| compound | conventional cell volume [Å³], measured |
|---|---|
| PrBr3 (P63/m, 8 atoms per cell, diffraction) | 236.7 |
| CuBiS2 (Pnma, Z = 4, diffraction) | 345.8 |